First-principles data

Compound; Space group; experiment; Method; Lattice constant a [Å]; Lattice constant b [Å]; Lattice constant c [Å]
MnP-type platinum monogermanide; Pnma; a = 5.732, b = 3.701, c = 6.088 Å (diffraction, on the paper's own axes); HSEsol; 5.732; 3.650; 6.068